{"formula": "monoclinic C12H6O3", "sg": "C2/c, monoclinic", "xc": "r2SCAN+rVV10", "volume [Å3/atom]": 9.6, "expt.": "volume = 10.12 Å³/atom (200 K, diffraction)"}
{"formula": "monoclinic ordered MgIn2Se0.5S3.5", "sg": "Cm, monoclinic", "xc": "r2SCAN+rVV10", "volume [Å3/atom]": 22.4}
{"formula": "Ce2Ir3Cu", "sg": "R-3m", "xc": "r2SCAN", "volume [Å3/atom]": 17.6}
{"formula": "YZn2", "sg": "Imma", "xc": "r2SCAN", "volume [Å3/atom]": 19.7}